1. Fm-3m Al(110) on Pm-3m Ti3AlC(110), fit 4: r2SCAN+rVV10 W_sep 3.82 J m-2, minimum interfacial distance 2.57 Å, Φ(Al) − Φ(Ti3AlC) 0.585 eV
2. KCe2CuS4 (space group Cmcm): r2SCAN shifted to the HSE06 gap theoretical absorption onset energy minus bandgap 0.68 eV, E_onset (direct absorption, α = 10/μm) 4.18 eV, α_dir(589 nm) 0.15 per μm, theoretical maximum power conversion efficiency of a 0.5 μm thick solar cell from direct absorption 11.7 %
3. monoclinic GeP (space group C2/m): r2SCAN + spin-orbit coupling (remark: The undoped crystal's own electrons and holes change the coefficient by 10 μV/K or more up to 10¹⁹ per cm³ at 900 K, and the second set's often at heavier doping and lower temperature too. Those values hang on the gap, and on giving electrons and holes the same relaxation time. r2SCAN usually makes a gap too narrow. HSE06 gives these bands a gap of 1.10 eV) thermopower of the undoped material at 600 K assuming DOS-proportional scattering 171 uV/K, thermopower of the undoped material at 900 K assuming DOS-proportional scattering 221 uV/K
4. B1 strontium sulphide, sodium atom occupying a strontium lattice site, in the growth that favours it most: r2SCAN+rVV10 with HSE06 band edges (remark: further charges may be stable) E_f(q = +1, EF = E_VBM) 1.41 eV, E_f(q = 0, EF = E_VBM) 1.17 eV, E_f(q = -1, EF = E_VBM) 1.69 eV
5. La2RhSi3 (space group P6/mmm), germanium atom occupying a silicon lattice site, 1 in 12: LDA average DOS within approximately ±0.4 eV of the Fermi level 0.485 states/eV per atom
6. Nb (space group Im-3m): rVV10 volume per atom 18.6 Å³ per atom [lab value: volume 18.56 Å³/atom (diffraction)]
7. Na3ClBr2 (space group P-3m1): SevenNet-l3i5 (machine-learned potential) bulk modulus B 20 GPa
8. orthorhombic perovskite gadolinium orthogallate: r2SCAN volume per atom 11.3 Å³ per atom
9. Cs2K2CdAs2 (space group R-3m): r2SCAN+rVV10 in-plane electron effective mass m*ab 0.29 m0, effective mass of electrons along the crystallographic c axis 0.33 m0
10. Dy3BeCrS7 (space group P63): r2SCAN mean atomic spin moment of chromium including its induced spin density 2.86 μ_B
11. FePtAgCu (space group I-4m2): MACE-MPA-0 (machine-learned potential) bulk modulus B 159 GPa
12. Ce3NiS6 (space group Cmc21): r2SCAN Ce 5d orbital occupancy per atom 1.9, Ce 4f orbital occupancy per atom 1.1, centre of gravity of the occupied Ce 4f states with respect to the Fermi energy -0.63 eV, Ni 3d orbital occupancy per atom 8.4, centre of gravity of the occupied Ni 3d states with respect to the Fermi energy -2.98 eV, S 3p orbital occupancy per atom 4.6
13. NaCl-type samarium bismuthide: HSE06 intrinsic electrical conductivity divided by the relaxation time at 300 K 120 ×10¹⁸ per Ω m s, intrinsic electrical conductivity divided by the relaxation time at 600 K 120 ×10¹⁸ per Ω m s, intrinsic electrical conductivity divided by the relaxation time at 900 K 120 ×10¹⁸ per Ω m s
14. YZn2Sn (space group P4/mmm): r2SCAN Y 4d projected DOS at the Fermi level (states/eV per Y atom) 0.56, Zn 3d projected DOS at the Fermi level (states/eV per Zn atom) 0.006, Sn 5s projected DOS at the Fermi level (states/eV per Sn atom) 0.012, Sn 5p projected DOS at the Fermi level (states/eV per Sn atom) 0.20
15. (100) LaAuInGa2 surface (space group Imm2), 6.5 Å film: N12 γ_surf 0.99 J m-2
16. Ag2BaSrSb2 (space group P-4m2): SCAN hole effective mass mh* harmonically averaged over directions 0.243 m0
17. Cu3NbTeSe3 (space group R3m): r2SCAN single-axis rms displacement u_rms (Cu, 0 K) 0.050 Å, single-axis rms displacement u_rms (Nb, 0 K) 0.035 Å, single-axis rms displacement u_rms (Te, 0 K) 0.039 Å, single-axis rms displacement u_rms (Se, 0 K) 0.042 Å
18. Ca2Mg2Zn15 (space group R-3m): r2SCAN Zn 3d orbital occupancy per atom 10, centre of gravity of the occupied Zn 3d states with respect to the Fermi energy -7.71 eV
19. SrHgPaBr6 (space group P-31c): r2SCAN+rVV10 opposite-spin valence band edge below the VBM 0.50 eV, energy separation between the spin-up and spin-down conduction band minima 0.45 eV
20. Ca3Cu2O5 (space group Immm), Ca 2p3/2 core level: HSE06 binding energy relative to the valence band maximum 343.23 eV
21. Nb3CuAl3Si2 (space group P-62m): r2SCAN Nb 4d projected DOS at the Fermi level (states/eV per Nb atom) 1.11, Cu 3d projected DOS at the Fermi level (states/eV per Cu atom) 0.10, Al 3p projected DOS at the Fermi level (states/eV per Al atom) 0.16, Si 3p projected DOS at the Fermi level (states/eV per Si atom) 0.066
22. Zr3SnB (space group Cmcm): r2SCAN G 76.1 GPa, Young's modulus E 189 GPa, Poisson coefficient 0.24, mass per unit volume 6.74 g cm⁻³, hydrostatic bulk modulus 120 GPa, Ranganathan–Ostoja-Starzewski anisotropy index 0.47
23. La3PuO6 (space group R-3): r2SCAN+U magnetisation μ0M 0.32 T
24. La3Ag3Zn8 (space group C2/m): HSE06 average DOS within approximately ±0.4 eV of the Fermi level 0.461 states/eV per atom